First-principles data

compound; symmetry; method; result; lab value
Sc3Cu8Zn; R3m; r2SCAN; "energy above the hull (EAH) 31 meV/atom; E_coh 3.94 eV/atom; density of states at the Fermi level 0.61 per eV per atom; γ_band 17.4 mJ/(mol K²); D_calc 6.91 g/cm^3"; -
CrFeNi; I4mm; r2SCAN; "energy above the hull (EAH) 214 meV/atom; E_coh 4.12 eV/atom; density of states at the Fermi level 0.39 per eV per atom; γ_band 2.73 mJ/(mol K²); D_calc 7.76 g/cm^3"; -
ordered LaMg0.75Zn0.25; P4/mmm; r2SCAN; "energy above the hull (EAH) 4 meV/atom; E_coh 2.97 eV/atom; density of states at the Fermi level 1.00 per eV per atom; γ_band 4.72 mJ/(mol K²); D_calc 4.78 g/cm^3"; -
CaLa2Ru6P6; Immm; r2SCAN; "energy above the hull (EAH) 2 meV/atom; E_coh 5.65 eV/atom; density of states at the Fermi level 0.42 per eV per atom; γ_band 14.7 mJ/(mol K²); D_calc 7.05 g/cm^3"; -
VFeAs2; Pmc21; r2SCAN; "energy above the hull (EAH) 37 meV/atom; E_coh 4.11 eV/atom; density of states at the Fermi level 0.40 per eV per atom; γ_band 3.72 mJ/(mol K²); D_calc 6.87 g/cm^3"; -
YFeIn; C2/m; r2SCAN; "energy above the hull (EAH) 235 meV/atom; E_coh 3.91 eV/atom; density of states at the Fermi level 0.50 per eV per atom; γ_band 3.51 mJ/(mol K²); D_calc 6.59 g/cm^3"; -
NiPt; P2/m; r2SCAN; "energy above the hull (EAH) 29 meV/atom; E_coh 5.27 eV/atom; density of states at the Fermi level 0.67 per eV per atom; γ_band 3.16 mJ/(mol K²); D_calc 15.96 g/cm^3; formation energy per atom including spin-orbit coupling -0.094 eV/atom"; "NiPt (P4/mmm): formation enthalpy -19 kJ/mol (298 K, calorimetry); Pt0.5Ni0.5 (alloy, disordered fcc, Fm-3m): Sommerfeld coefficient 12.81 mJ/(mol K²) (polycrystal, disordered, low-temperature specific heat)"
Ca10Bi3Sb3; P-62m; r2SCAN+rVV10; "energy above the hull (EAH) 12 meV/atom; E_coh 3.50 eV/atom; density of states at the Fermi level 0.10 per eV per atom; γ_band 3.7 mJ/(mol K²); D_calc 4.63 g/cm^3; formation energy per atom including spin-orbit coupling -1.098 eV/atom"; -
LaNiCuGaSn; P4/nmm; r2SCAN; "energy above the hull (EAH) 8 meV/atom; E_coh 4.27 eV/atom; density of states at the Fermi level 0.49 per eV per atom; γ_band 5.80 mJ/(mol K²); D_calc 7.70 g/cm^3; formation energy per atom including spin-orbit coupling -0.559 eV/atom"; -
Mg2Cu3Ga2; C2/m; r2SCAN; "energy above the hull (EAH) 80 meV/atom; E_coh 3.11 eV/atom; density of states at the Fermi level 0.23 per eV per atom; γ_band 3.85 mJ/(mol K²); D_calc 5.85 g/cm^3"; -
Y4PtGa3; Pmm2; r2SCAN; "energy above the hull (EAH) 38 meV/atom; E_coh 4.71 eV/atom; density of states at the Fermi level 0.80 per eV per atom; γ_band 15.04 mJ/(mol K²); D_calc 6.73 g/cm^3; formation energy per atom including spin-orbit coupling -0.870 eV/atom"; -
Ni2PdSb; Pmmn; r2SCAN; "energy above the hull (EAH) 76 meV/atom; E_coh 4.15 eV/atom; density of states at the Fermi level 0.63 per eV per atom; γ_band 5.96 mJ/(mol K²); D_calc 10.39 g/cm^3; formation energy per atom including spin-orbit coupling -0.153 eV/atom"; -